Computed values

Ag12O7Te (No. 148)
functional: r2SCAN meta-GGA
states at Fermi level with spin-orbit coupling: 0.23 per eV per atom

ordered CuGaSe1.5S0.5 (No. 5)
functional: DD-r2SCANH with spin-orbit coupling
calculated band gap: 1.5 eV
expt.: CuGaSe1.5S0.5 (alloy, I-42d): band gap = 1.87 eV (experimental value quoted from Samanta)

monolayer GaTe on RuO2(110)
functional: r2SCAN+rVV10 with HSE06 band edges
remark: this method failed a lab check: a barrier's change between two contacts, against spectra
electron barrier: 1.40 eV
hole barrier: 0.723 eV

TmRh3B (Pm-3m)
functional: r2SCAN meta-GGA
interband ε2 (0.5 eV): 18
interband ε2 (0.75 eV): 13
interband ε2 (1 eV): 14
interband ε2 (1.25 eV): 16
interband ε2 (1.5 eV): 15
interband ε2 (2 eV): 27

GeLa4S2 (No. 63)
functional: r2SCAN+rVV10
electrons per atom (filled shells, Ge 4p): 3.0
band centre from the Fermi level (filled shells, Ge 4p): -1.61 eV
electrons per atom (filled shells, S 3p): 4.4
band centre from the Fermi level (filled shells, S 3p): -4.53 eV

SnAs2O4 (P21/c)
functional: HSE06 hybrid DFT
calculated least direct gap: 3.46 eV
calculated band gap with spin-orbit coupling: 3.45 eV
calculated least direct gap with spin-orbit coupling: 3.45 eV

Rh(111) on Sr-ended SrZrO3(010) (orthorhombic perovskite structure)
functional: r2SCAN+rVV10 with HSE06 band edges
electron barrier: 2.28 eV

Cs3PaPu3Se8 (No. 166)
functional: HSE06 hybrid DFT
calculated least direct gap: 1.84 eV

Al4PdRhSc2 (No. 38)
functional: r2SCAN meta-GGA
bulk modulus: 115 GPa

Cs2MnSe3 (No. 63)
functional: r2SCAN+rVV10
mean Bader charge (Cs): 0.79 e
mean Bader charge (Mn): 1.11 e
mean Bader charge (Se): -0.89 e

Ba2SmMgN3 (P21/m)
functional: r2SCAN+rVV10
formation energy: -1.0 eV/atom

Ba5Nb2Ta2O15 (No. 164), disordered solid solution
functional: HSE06 hybrid DFT
calculated band gap: 4.2 eV

HfNi6Si6 (10-11) (No. 191), slab thickness = 11.1 Å
functional: SevenNet-0 (machine-learned potential)
surface energy: 1.2 J/m2

La2MgMnO6 (No. 148)
functional: HSE06 hybrid DFT
largest atomic moment: 2.57 μB
magnetisation: 0.00 T
lead of parallel spins over the best other order: -4 meV per magnetic atom

Ga5Pd (No. 140)
functional: r2SCAN meta-GGA
highest phonon frequency: 270 cm-1
mean phonon frequency: 124 cm-1
Debye temperature of the mean phonon frequency: 238 K
widest phonon gap: 45 cm-1
zero point energy: 23.0 meV/atom
isochoric specific heat at 298 K: 0.318 J/(g K)
expt.: Debye temperature = 304 K (single crystal, calorimetric, T³ term of normal-state heat capacity)

AuSb5Ti3 (No. 127)
functional: r2SCAN+rVV10
density: 8.32 g/cm³
energy above competing phases: 128 meV/atom
cohesive energy: 3.95 eV/atom
states at Fermi level: 0.46 per eV per atom